Simulation summary

Ba2LaAuO4(O2) [Pc] / r2SCAN meta-GGA / bulk modulus B: 71 GPa
half-Heusler NbIrGe / PET-OMat-S (machine-learned potential) / bulk modulus B: 189 GPa
BaIr2Ga2 [Fddd] / r2SCAN meta-GGA / bulk modulus B: 94 GPa
ordered Cs1.5K0.5S [P-4m2] / SevenNet-l3i5+D3(BJ) (machine-learned potential) / bulk modulus B: 16 GPa
oP10-CrB4 / r2SCAN+rVV10 / bulk modulus B: 285 GPa; vs experiment: bulk modulus = 230 GPa (powder, high-pressure X-ray diffraction)
La3Mg2Pd6 [Im-3m] / r2SCAN meta-GGA / bulk modulus B: 73 GPa
La8MgAl7O24 [Pm-3m] / r2SCAN meta-GGA / bulk modulus B: 201 GPa
ordered Hf0.875Ti0.125O2 [P-1] / r2SCAN meta-GGA / bulk modulus B: 203 GPa
NaTlNiF6 [P-31c] / r2SCAN+U / bulk modulus B: 43 GPa
Pt3SnBi2 [Cmcm] / r2SCAN meta-GGA / bulk modulus B: 123 GPa
lime (CaO) / r2SCAN meta-GGA / bulk modulus B: 117 GPa; vs experiment: bulk modulus = 114 GPa (298 K, crystalline)
La5Sn3 [I4/mcm] / r2SCAN meta-GGA / bulk modulus B: 45 GPa
SrLa2AlO [P4/mmm] / DFT (PBEsol) / bulk modulus B: 62 GPa
Ba3ZrSn2O9 [P-3m1] / r2SCAN meta-GGA / bulk modulus B: 161 GPa
KYPo2 [P63/mmc] / DFT (PBEsol) / bulk modulus B: 27 GPa
InTaVO6 [C2/c] / r2SCAN+U / bulk modulus B: 181 GPa